With HSE06 hybrid DFT, we obtain for monoclinic HHfLuO3 in No. 4 a calculated Eg^dir of 5.23 eV.

With r²SCAN+rVV10, we obtain for monoclinic CaTe3Y2 in No. 12 a lowest principal plasma energy of 3.38 eV, a solar absorptance αs (flat surface) of 54 %, a localized surface plasmon resonance quality factor −ε1/ε2 at 633 nm of 0.00, a reflectance R at λ = 633 nm of 13 %, a T_vis (daylight, 200 nm thick film) of 7 % and a 633 nm reflectivity contrast between light polarizations of 2 points.

With r²SCAN+rVV10, we obtain for tetragonal CsHgLiS2 in No. 119 a ρ of 5.32 g/cc, a decomposition energy ΔEd (compound minus competing phases) of 8 meV atom⁻¹ and an E_coh of 2.92 eV/atom.

With PET-MAD-S 1.6 (machine-learned potential), we obtain for a neutral Cd-on-Te antisite (site 3 of 3) in Cd5Se2Te3 in Cm (30-atom cell, from the pure elements) a formation enthalpy of 3.09 eV.

With r2SCAN meta-GGA, we obtain for CrVO4-type iron vanadate a ρ of 3.99 g/cc and an E_coh of 5.60 eV/atom. In the lab, FeVO4 (P-1) shows a density of 3.6 g/cm³.

Calculations on λ-tantalum pentoxide with r2SCAN meta-GGA yield a ρ of 8.51 g/cc, a decomposition energy ΔEd (compound minus competing phases) of 22 meV atom⁻¹ and an E_coh of 7.37 eV/atom. Experimentally, Ta2O5 (phase not stated) has a density of 8.24 g/cm³. Experimentally, Ta2O5 (rhombic) has a cohesive energy of 7.1745 eV per atom (0 K).

Calculations on tetragonal Al2GaN3 in No. 119 with PET-OMAD-S (machine-learned potential) yield an isotropic average of the lattice thermal conductivity tensor at 300 K of 108.8 W/m-K, a lattice contribution to the thermal conductivity normal to the c axis at 300 K of 127.9 W/m-K and an isotopically pure lattice thermal conductivity κ_pure at 300 K, averaged over x, y and z of 113.9 W/m-K.

Calculations on CrB-type CaSi in Cmcm with WC yield a density of states within about 0.2 eV of the Fermi energy of 0.459 states/eV per atom, a direction-averaged ωp of 3.051 eV and a direction-averaged ρλ of 24.09 10⁻¹⁶ Ω m².

Calculations on GeAs in I4mm with anisotropic Eliashberg theory in PBEsol yield an anisotropic Eliashberg Tc of 1.0 K.

With r2SCAN meta-GGA, we obtain for monoclinic MgO9V8 in No. 12 a ρ of 5.45 g/cc and an E_coh of 5.89 eV/atom.

With PBE+D4, we obtain for Mg3Sb2 in P-3m1 a calculated energy band gap of 0.18 eV. As measured, it has a band gap of 0.8 eV.

With r2SCAN meta-GGA, we obtain for half-Heusler TiPtSn in F-43m a magnetization M of 0.00 μB/atom.

Calculations on monoclinic ordered BaHf0.875Ti0.125O3 in No. 12 with r2SCAN meta-GGA yield a ΔHf of -3.62 eV/atom.

With DFT (PBEsol), we obtain for hexagonal PbS2Zn in No. 186 (remark: doubtful) a mean electronic dielectric constant ε∞ of 7.675 and a polarization-averaged long-wavelength refractive index of 2.770.

Calculations on calcite-type scandium borate with PET-MAD-S 1.6 (machine-learned potential) yield an isotropic average of the lattice thermal conductivity tensor at 300 K of 15.97 W/m-K, a lattice contribution to the thermal conductivity normal to the c axis at 300 K of 15.70 W/m-K, a lattice thermal conductivity κL along c at 300 K of 16.51 W/m-K and an isotopically pure lattice thermal conductivity κ_pure at 300 K, averaged over x, y and z of 16.13 W/m-K. When it is measured, the thermal conductivity is 23 W/(m K) (along c, 300 K, absolute steady-state longitudinal heat flow).

With r2SCAN meta-GGA, we obtain for trigonal Ca9P in No. 164 a maximum magnetic moment on an individual atom of 0.06 μB, a μ0M of 0.03 T and a spin polarization ratio at the Fermi energy (absolute value) of 8 %.

With Boltzmann equation in r²SCAN, we obtain for hexagonal K2NaP3Zn3 in No. 187 (temperature: 300) an average κL at 300 K (BTE, r2SCAN) of 3.46 W/m-K.

With r2SCAN meta-GGA, we obtain for tetragonal Cr2NaO8Y in No. 119 an electron Fröhlich coupling constant α of 3.06, a large electron polaron binding energy of 171.5 meV, a hole Fröhlich coupling constant α of 6.61, a ⟨ħω_LO⟩ of 54 meV, an optical dielectric constant entering the Fröhlich polaron model of 3.61 and a total (electronic + ionic) dielectric constant used for polaron modeling of 9.1.

Calculations on Al2PSb in P3m1 (at 2 GPa) with r²SCAN+D4 yield a calculated smallest direct gap of 0.798 eV.

Calculations on orthorhombic Hg2K in No. 74 with r²SCAN, for the best-conducting or the mean polarisation yield a ħω_p of the lowest plasmon (most conductive polarisation or polarisation average) of 2.11 eV.

With r2SCAN meta-GGA, we obtain for Th5ScSi4 in P4/m a ρ of 8.78 g/cc, a decomposition energy ΔEd (compound minus competing phases) of 23 meV atom⁻¹, an E_coh of 5.93 eV/atom and a total DOS at the Fermi energy of 0.96 per eV per atom.

Calculations on diamond cubic Si in Fd-3m (at 6 GPa) with DFT (PBEsol) yield an a of 5.330 angstrom, a ρ of 2.463 g/cc, a ⟨dNN⟩ of 2.308 angstrom, a shortest Si–neighbor distance in the first coordination shell of 2.308 angstrom, a d_max from Si to its first coordination shell of 2.308 angstrom and a (V − V0)/V0 of -5.512 %. Measurements on Si (Fd-3m) at ambient pressure find a = 5.43 Å (298 K). Measurements on Si (cubic, Fd-3m) at ambient pressure find a density of 2.3 g/cm³.

With r2SCAN meta-GGA, we obtain for calcium ferrite-type CaAl2O4 a ρ of 3.99 g/cc, a decomposition energy ΔEd (compound minus competing phases) of 31 meV atom⁻¹ and an E_coh of 6.24 eV/atom. In experiments on CaAl2O4 (monoclinic, P21/c), the density is 2.98 g/cm³ (298 K).

With r2SCAN meta-GGA, we obtain for rhombohedral antimony in No. 166 a direction-averaged ωp of 2.359 eV, a bare in-plane plasma frequency ωp,ab of 2.673 eV, a c-axis Drude plasma frequency of 1.550 eV, a direction-averaged ρλ of 81.10 10⁻¹⁶ Ω m², a product of resistivity and electron mean free path in the ab plane of 64.16 10⁻¹⁶ Ω m² and a (ρλ)_c of 171.8 10⁻¹⁶ Ω m².

With DFT (PBEsol), we obtain for Ta2Si in I4/mcm (at 8 GPa) an a of 6.072 angstrom, a lattice parameter c of 4.981 angstrom, a ρ of 14.10 g/cc, a ⟨dNN⟩ of 2.558 angstrom, a shortest Ta–neighbor distance in the first coordination shell of 2.593 angstrom and a d_max from Ta to its first coordination shell of 3.216 angstrom. Experiment gives Ta2Si (CuAl2 type, I4/mcm) at ambient pressure a = 6.157, c = 5.04 Å. Experiment gives Ta2Si (tetragonal, I4/mcm) at ambient pressure a density of 13.54 g/cm³ (X-ray density).

With DFT (PBEsol), we obtain for rock-salt ZnO in Fm-3m an a of 4.266 angstrom, a ρ of 6.963 g/cc, a ⟨dNN⟩ of 2.133 angstrom and a mean Zn–neighbor distance (6 nearest neighbors) of 2.133 angstrom. When it is measured, a = 4.28 Å (powder, energy-dispersive synchrotron X-ray diffraction) and the density is 6.91 g/cm³ (rock salt).

With PBEsol+DMFT at 600 K with no U on the anions, paramagnetic, we obtain for hexagonal MgMnTe3V in No. 188 (double counting: following, kelvin: 600) a paramagnetic DMFT band gap of 0.4 eV, a maximum single-axis long-lived local moment of the paramagnetic phase from DMFT of 4.7 μB and a largest instantaneous local magnetic moment along one axis from DMFT of 4.75 μB.

With DFT (PBE), we obtain for an ultrathin sheet of SSe3SnTi a lowest optical phonon frequency at Γ (imaginary shown as negative) of 50.04 cm⁻¹.

Calculations on ScRh3B in Pmm2 with DFT (PBEsol) yield a ρ of 8.94 g/cc and a total DOS at the Fermi energy of 0.74 per eV per atom.

With r²SCAN+D3(BJ), we obtain for trigonal SeTe2Zn3 in No. 156 an average electron effective mass of 0.14 mₑ.

Calculations on monoclinic ordered ZrTe2.5S0.5 in No. 6 with r²SCAN+D4 yield a ΔHf of -0.90 eV/atom.

With DFT (PBEsol), we obtain for rhombohedral ordered Sc0.5Ga0.5N in No. 166 (under biaxial strain of +2% in the (0001) plane) an isotropic aggregate VS of 3.921 km s⁻¹ and a Debye characteristic temperature from elastic data of 594.4 K.